Calculated properties

At the a Pourbaix diagram (r²SCAN, with tabulated energies of ions and oxides) level, La8Ti3W13O51 [P3m1] (pH: 7) shows a driving force to decompose in water at pH 7 and 1.23 V of 0.27 eV per atom, a share of its atoms other than O and H that dissolve or leave as gas at pH 7 and 1.23 V of 88 % and a volume of the solids with oxygen that it turns into at pH 7 and 1.23 V, over its own of 0.1.
According to a Pourbaix diagram (r²SCAN, with tabulated energies of ions and oxides), intermetallic TaZn3 [Pm-3m, cubic] (pH: 7) has a driving force to decompose in water at pH 7 and 1.23 V of 5.01 eV per atom, a share of its atoms other than O and H that dissolve or leave as gas at pH 7 and 1.23 V of 62 % and a volume of the solids with oxygen that it turns into at pH 7 and 1.23 V, over its own of 0.9.